{"formula": "La6Ni2Ru", "sg": "P21/c", "xc": "r²SCAN", "Ru NQCC (absolute value) [MHz]": 28.2, "maximum ruthenium nuclear quadrupole resonance (NQR) frequency [MHz]": 7.49}
{"formula": "Mg₂Au₂Zn", "sg": "P4/mbm, no. 127", "xc": "r²SCAN", "E_f [eV atom⁻¹]": -0.43}
{"formula": "C₃H₆N₁₀O₃", "sg": "P1, no. 1", "case": "8 GPa", "xc": "mBEEF", "reciprocal of the direction-averaged inverse hole effective mass [m_e]": 1.894}
{"formula": "LuCr4Cm3O12", "sg": "Pm", "xc": "r²SCAN+U", "E_above_hull [meV atom⁻¹]": 6, "ρ_calc [g/cm³]": 9.67, "total magnetization [μB per formula unit]": 0.00, "SOC-corrected formation energy [eV atom⁻¹]": -3.080}
{"formula": "C₁₅H₁₂AgN₃O₃S", "sg": "P1̄, no. 2", "xc": "r²SCAN+rVV10", "E_above_hull [meV atom⁻¹]": 347, "energy of cohesion [eV atom⁻¹]": 4.98, "ρ_calc [g/cm³]": 1.99}
{"formula": "potassium oxide (111) covered by nickel monoboride (110)", "xc": "r²SCAN+rVV10", "remark": "this method failed a lab check: work of separation", "work of separation [J/m²]": 0.71}
{"formula": "BiI₂F", "sg": "Immm, no. 71", "xc": "HSE", "calculated energy gap [eV]": 3.02}
{"formula": "V₂O₅", "sg": "P4₂/mbc, no. 135", "xc": "r²SCAN+rVV10", "average volume per atom [Å^3/atom]": 13.8, "measured": "V2O5 (Pmmn): volume 12.65 Å³/atom (diffraction)"}
{"formula": "Sr₂CoSi₂O₇", "sg": "P4̄2₁m, no. 113", "case": "T/K = 300", "xc": "r²SCAN+U", "median mean free path of heat-carrying phonons [nm]": 29, "median group velocity v_g of the heat carriers [km s⁻¹]": 3.0, "median lifetime of the phonons responsible for heat conduction [ps]": 10}
{"formula": "InGaZnO₄", "sg": "P2/m, no. 10", "case": "Vac_Ga–Zn_Ga center, long-range-ordered alloy", "xc": "HSE", "remark": "Zn_Ga–v_Ga(-4) may not be converged", "charge-state transition level (3-/4-) referenced to the VBM [eV]": 2.38, "charge-state transition level (3-/4-) under the CBM [eV]": 0.61}
{"formula": "Pm3AgO6", "sg": "P-1", "xc": "r²SCAN", "CBM effective mass [m_e]": 1.70}
{"formula": "BaCu₂Ga₂", "sg": "I4/mmm, no. 139", "case": "(112) face", "xc": "r²SCAN", "WF [eV]": 3.02}